First-principles data

- AuGaSe2 (space group P42/m): r²SCAN+rVV10 highest mode slope 2.9 cm-1/GPa, highest mode Gruneisen parameter 0.15, least Gruneisen parameter of modes from 50 cm-1 -1.0, bulk modulus 15 GPa
- Ru7IrO16 (space group Immm, #71): r2SCAN highest mode slope 5.0 cm-1/GPa, highest mode Gruneisen parameter 1.81, least Gruneisen parameter of modes from 50 cm-1 -2.78, bulk modulus 261 GPa
- chalcopyrite silver gallium diselenide (space group I-42d, #122): r2SCAN highest mode slope 6.6 cm-1/GPa, highest mode Gruneisen parameter 1.58, least Gruneisen parameter of modes from 50 cm-1 0.1, bulk modulus 58 GPa [measured: bulk modulus 59.8 GPa (chalcopyrite)]
- orthorhombic antimony(III) selenide: r²SCAN+rVV10 highest mode slope -1.2 cm-1/GPa, highest mode Gruneisen parameter -0.12, least Gruneisen parameter of modes from 50 cm-1 -0.59, bulk modulus 24 GPa [measured: bulk modulus 30 GPa (powder, pressure-volume equation of state)]
- Y3Sc2Al3O12 (space group Ia-3d): r2SCAN highest mode slope 4.9 cm-1/GPa, highest mode Gruneisen parameter 1.02, least Gruneisen parameter of modes from 50 cm-1 0.25, bulk modulus 171 GPa
- stannite-type Cu2FeGeSe4: r2SCAN highest mode slope 4.3 cm-1/GPa, highest mode Gruneisen parameter 1.13, least Gruneisen parameter of modes from 50 cm-1 -1.3, bulk modulus 68 GPa
- B2 ScAg (space group Pm-3m): r2SCAN highest mode slope 3.9 cm-1/GPa, highest mode Gruneisen parameter 2.10, least Gruneisen parameter of modes from 50 cm-1 2.1, bulk modulus 89 GPa
- Cd2TeSe (space group P-4m2, #115): r²SCAN+rVV10 highest mode slope 7.6 cm-1/GPa, highest mode Gruneisen parameter 2.14, least Gruneisen parameter of modes from 50 cm-1 1.2, bulk modulus 48 GPa
- Cs2Ag2ZrTe4 (space group C222, #21): r²SCAN+rVV10 highest mode slope 4.1 cm-1/GPa, highest mode Gruneisen parameter 0.40, least Gruneisen parameter of modes from 50 cm-1 0.26, bulk modulus 23 GPa
- α-Fe2O3 (space group R-3c): r²SCAN+U highest mode slope 4.3 cm-1/GPa, highest mode Gruneisen parameter 1.39, least Gruneisen parameter of modes from 50 cm-1 0.88, bulk modulus 215 GPa [measured: bulk modulus 206.6 GPa (corundum)]
- Sr2MgGe2O7 (space group P-42_1m, #113): r2SCAN highest mode slope 8.6 cm-1/GPa, highest mode Gruneisen parameter 0.84, least Gruneisen parameter of modes from 50 cm-1 0.2, bulk modulus 84 GPa
- Sr3Al2Ge2 (space group Immm, #71): r2SCAN highest mode slope 9.3 cm-1/GPa, highest mode Gruneisen parameter 1.04, least Gruneisen parameter of modes from 50 cm-1 0.5, bulk modulus 44 GPa
- α-dimagnesium tricarbide: r2SCAN highest mode slope 6.8 cm-1/GPa, highest mode Gruneisen parameter 0.36, least Gruneisen parameter of modes from 50 cm-1 -1.5, bulk modulus 94 GPa [measured: Mg2C3 (β, monoclinic, C2/m): bulk modulus 103 GPa]
- YNiAl4Ge2 (space group R-3m): r2SCAN highest mode slope 4.5 cm-1/GPa, highest mode Gruneisen parameter 1.24, least Gruneisen parameter of modes from 50 cm-1 1.07, bulk modulus 95 GPa
- Mg6Sn2Si (space group Immm, #71): r2SCAN highest mode slope 9.2 cm-1/GPa, highest mode Gruneisen parameter 1.55, least Gruneisen parameter of modes from 50 cm-1 0.6, bulk modulus 50 GPa
- La3AgSnS7 (space group P6_3, #173): r2SCAN highest mode slope 5.3 cm-1/GPa, highest mode Gruneisen parameter 0.83, least Gruneisen parameter of modes from 50 cm-1 0.44, bulk modulus 61 GPa
- MnSc2Se2S2 (space group Cm, #8): r2SCAN highest mode slope 5.6 cm-1/GPa, highest mode Gruneisen parameter 1.03, least Gruneisen parameter of modes from 50 cm-1 0.6, bulk modulus 61 GPa
- K7Ta(SO4)6 (space group R-3, #148): r2SCAN highest mode slope 8.7 cm-1/GPa, highest mode Gruneisen parameter 0.19, least Gruneisen parameter of modes from 50 cm-1 -0.8, bulk modulus 27 GPa
- NaSrAs (space group P-62m): r²SCAN+rVV10 highest mode slope 7.0 cm-1/GPa, highest mode Gruneisen parameter 1.23, least Gruneisen parameter of modes from 50 cm-1 0.9, bulk modulus 39 GPa
- monoclinic SiAs (space group C2/m): r²SCAN+rVV10 highest mode slope 4.3 cm-1/GPa, highest mode Gruneisen parameter 0.19, least Gruneisen parameter of modes from 50 cm-1 -0.7, bulk modulus 23 GPa
- BaIr2In9 (space group P6/mmm, #191): r2SCAN highest mode slope 5.9 cm-1/GPa, highest mode Gruneisen parameter 1.56, least Gruneisen parameter of modes from 50 cm-1 0.6, bulk modulus 67 GPa
- AgAl(SeO4)2 (space group C2/m, #12): r2SCAN highest mode slope 4.9 cm-1/GPa, highest mode Gruneisen parameter 0.19, least Gruneisen parameter of modes from 50 cm-1 -2.4, bulk modulus 37 GPa
- Ti5Si4 (space group Pnma, #62): r2SCAN highest mode slope 4.6 cm-1/GPa, highest mode Gruneisen parameter 1.39, least Gruneisen parameter of modes from 50 cm-1 0.9, bulk modulus 150 GPa
- kagome LuV6Sn6: r2SCAN highest mode slope 3.5 cm-1/GPa, highest mode Gruneisen parameter 1.40, least Gruneisen parameter of modes from 50 cm-1 0.6, bulk modulus 129 GPa